First-principles data

Au7Al16As (Fm-3m) was studied in DFT (r2SCAN), where its atomic volume equals 18 Å3/atom. Within DFT (r2SCAN), MnPdAuAl (F-43m) is found to have a modulus of the Mn atomic spin moment with SO coupling of 4.11 μB and a net spin magnetic moment including spin–orbit interaction of 4.29 μB per formula unit. Within DFT (PBEsol), RbIF (I4/mmm, #139) is found to have an atomic volume of 30 Å3/atom. ZrBa6S8 (Fm-3m, #225) was studied in r2SCAN+rVV10 and r2SCAN, where its Fröhlich coupling constant α for electrons equals 2.44, its electron polaron binding energy equals 83 meV, its m*_pol (electron) equals 1.2 mₑ and its mean longitudinal optical phonon energy equals 33 meV. Within DFT (r2SCAN), a neutral Al monovacancy in Al3PdLa (I4mm, #107) (under Al-rich growth conditions, 2a site at x = 0, y = 0, z = 0.59) is found to have an energy of formation of 2.1 eV. Bi4Se3S3 (Pmc21, #26) was studied in HSE06+SOC, where its undoped conductivity σ along lattice vector a divided by scattering time τ at 600 K equals 0.00014 ×10¹⁸ per Ω m s, its undoped conductivity σ along lattice vector a divided by scattering time τ at 900 K equals 0.0099 ×10¹⁸ per Ω m s, its intrinsic electrical conductivity in the b direction divided by the relaxation time at 600 K equals 9.9e-05 ×10¹⁸ per Ω m s, its intrinsic electrical conductivity in the b direction divided by the relaxation time at 900 K equals 0.0058 ×10¹⁸ per Ω m s, its σcc/τ at zero doping and T = 600 K equals 0.00011 ×10¹⁸ per Ω m s and its σcc/τ at zero doping and T = 900 K equals 0.0064 ×10¹⁸ per Ω m s. Na3VO4·3H2O (R3, #146) was studied in DFT (r2SCAN), where its ion-clamped dielectric constant equals 2.64, its ionic dielectric constant equals 4.04, its index of refraction (n) equals 1.63, its Δn equals 0.031, its reflectivity below the band gap equals 0.057 and its optical polarizability equals 13.4 Å³ per formula unit. Within r2SCAN+SOC, conduction-band electrons in MgP2O6 (C2/c, #15) is found to have a 900 K Seebeck coefficient when doped to 1e+18 carriers per cubic centimeter of -551 μV/K, a 900 K Seebeck coefficient when doped to 1e+19 carriers per cubic centimeter of -354 μV/K and a 900 K Seebeck coefficient when doped to 1e+20 carriers per cubic centimeter of -170 μV/K. Within r2SCAN+rVV10 shifted to the HSE06 gap, C12H17Cl2N2O3Re (P1, #1) is found to have a calculated absorption edge offset above Eg of 0.06 eV, a photon energy hν at the 10 per micron onset of direct absorption of 5.12 eV, a direct absorption coefficient at 589 nm of 0.00 per μm and a theoretical maximum power conversion efficiency of a 0.5 μm thick solar cell from direct absorption of 3.6 %. Within r2SCAN+rVV10, CaRbGeBr5 (C2/c, #15) is found to have an electric field gradient Vzz at Rb of 3.05 ×10²¹ V/m², a quadrupole asymmetry parameter for rubidium of 0.26, a modulus of the rubidium nuclear quadrupole coupling e²Qq/h of 9.85 MHz, a highest Rb NQR frequency of 4.98 MHz, an electric field gradient Vzz at Ca of 2.08 ×10²¹ V/m² and a quadrupole asymmetry parameter for calcium of 0.30. Ru8CrTi3Zr12O4 (R-3m, #166) (double counting: fixed, bands: r2scan, kelvin: 600) was studied in r2SCAN+DMFT at 600 K with a fixed double counting, where its magnetic-ion contribution to the states at the poorer edge of the DMFT gap (0 if there is no gap or a wide band sets it) equals 0.00 %. Within DFT (r2SCAN), Sn9MgLa2 (P4/mmm, #123) is found to have a modulus of rigidity of 14.5 GPa, a modulus of elasticity in tension of 40.2 GPa, a Poisson's ratio ν of 0.38, a density of 7.04 g cm⁻³, an inverse volume compressibility of 56.1 GPa and a universal elastic anisotropy index of 0.70. Within r2SCAN+U and HSE06, Ni2VO3(PO4) (Cm) is found to have a maximum polar LO phonon wavenumber of 1189 cm⁻¹. La2O2Se (P-3m1, #164) was studied in DFT (r2SCAN), where its ΔHf equals -3.4 eV per atom. La4NS3Cl3 (P63mc, #186) was studied in DFT (r2SCAN), where its upper bound on the polarization switching barrier equals 172 meV/atom, its upper bound to the double-well depth of the polar distortion equals 172 meV/atom and its energy difference ΔE (non-polar reference minus polar structure) equals 172 meV/atom. Within r2SCAN+SOC, conduction-band electrons in AsTeSe2 (P1, #1) (remark: The undoped crystal's own electrons and holes change the coefficient by 10 μV/K or more up to 10¹⁸ per cm³ at 900 K, and the second set's often at heavier doping and lower temperature too. Those values hang on the gap, and on giving electrons and holes the same relaxation time. r2SCAN usually makes a gap too narrow. HSE06 gives these bands a gap of 1.35 eV) is found to have a 900 K Seebeck coefficient when doped to 1e+18 carriers per cubic centimeter of -522 μV/K, a 900 K Seebeck coefficient when doped to 1e+19 carriers per cubic centimeter of -492 μV/K, a 900 K Seebeck coefficient when doped to 1e+20 carriers per cubic centimeter of -300 μV/K and a 900 K Seebeck coefficient when doped to 1e+21 carriers per cubic centimeter of -130 μV/K. Cs6OSe2 (P-3m1, #164) (P = 0.5 GPa) was studied in DFT-LDA, where its atomic volume equals 34 Å3/atom. Within hybrid DFT (HSE06), Ir2Au (I4/mmm) (on the lattice of Ir2Pt) is found to have a calculated E_gap of 0.0 eV. K2Zn3ScF12 (R-3m) was studied in DFT (r2SCAN), where its atomic volume equals 15 Å3/atom. GaSrAs (Pnma, #62) was studied in r2SCAN+SOC (remark: The undoped crystal's own electrons and holes change the coefficient by 10 μV/K or more up to 10²⁰ per cm³ at 300 K, up to 10²⁰ at 600 K and up to 10²⁰ at 900 K, and the second set's often at heavier doping and lower temperature too. Those values hang on the overlap, and on giving electrons and holes the same relaxation time. r2SCAN can close a real gap. HSE06 gives these bands no gap), where its S_undoped(300 K) equals 37 μV/K, its S_undoped(600 K) equals 21 μV/K and its S_undoped(900 K) equals 7 μV/K. Within HSE06+D3(BJ), Ti substituting for Cu in CuSiO3 (Pmma, #51) (site fraction 1/6) (remark: not the ground state; doubtful) is found to have a calculated largest eigenvalue gap in the neighborhood of the Fermi level of 1.629 eV. In experiments on undoped CuSiO3 (dehydrated dioptase, R-3), the band gap is 3.52 eV (powder, 300 K, UV-VIS reflectance). Within DFT (r2SCAN), Pd6Ba2SiSb (R-3m, #166) is found to have a wavelength at the reflectance minimum of 670 nm and a reflectance at the dip minimum of 44 %. Within r2SCAN+rVV10, Pd(100) [Fm-3m]/Cr5B3(001) [I4/mcm] is found to have a work of separation of 5.52 J/m2, a minimum distance across the interface d_min of 2.47 Å and a contact potential of 0.796 eV. Within DFT (r2SCAN), AuIn5 (C2/m) is found to have a resistivity–mean free path product along the worst axis of 13.3 ×10⁻¹⁶ Ω m². Within DD-RSH-CAM, a C interstitial defect in hafnon (HfSiO4) (remark: further charges may be stable) is found to have a (-/2-) double acceptor level above the valence band of 5.81 eV and a (-/2-) double acceptor level below the conduction band of 3.10 eV. LaIrPtGe2 (P4/nmm) was studied in DFT (r2SCAN), where its number of 5d electrons per platinum atom in filled states equals 8.9, its centre of gravity of the occupied Pt 5d states with respect to the Fermi energy equals -4.13 eV, its number of 4s electrons per germanium atom in filled states equals 1.4, its centre of gravity of the occupied Ge 4s states with respect to the Fermi energy equals -9.34 eV, its number of 4p electrons per germanium atom in filled states equals 2.7 and its centre of gravity of the occupied Ge 4p states with respect to the Fermi energy equals -3.99 eV. Within DFT (r2SCAN), Au7MgBa12 (R-3, #148) is found to have an atomic volume of 43 Å3/atom. Within PET-OMat-S (machine-learned potential), NbCu2 (Immm) (remark: doubtful: it relaxed to a cell whose proportions differ from the given one's by over 8%) is found to have a GH of 44.72 GPa, an E_Hill of 122.8 GPa, a Hill-averaged Poisson ratio of 0.372, a longitudinal acoustic velocity (polycrystalline average) of 5.032 km/s, a vt (polycrystal) of 2.270 km/s and a Debye temperature from elastic constants of 316.0 K. PuCa2NaS4 (P2/m, #10) was studied in DFT (r2SCAN), where its local magnetic moment on Pu equals 4.73 μB. B substituting for Si in SiO2 (Cc, #9) (position 4a, x/a = 0, y/b = 0.13, z/c = 0) was studied in r2SCAN with HSE06 band edges (remark: further charges may be stable), where its acceptor ionization energy (0/-) equals 3.16 eV and its (0/-) acceptor level below the conduction band equals 4.34 eV. Ag substituting for Sr in Sr3Sb2O6 (R-3, #148) was studied in the study of a defect (r2SCAN, against HSE06's band edges), where its defect formation energy (DFE) with EF at the center of the band gap, under defect-favoring growth conditions equals 2.70 eV. PtRhNiGe (Fmmm, #69) was studied in DFT (r2SCAN), where its net magnetization equals 0.20 T and its spin polarization at the Fermi level equals -37 %.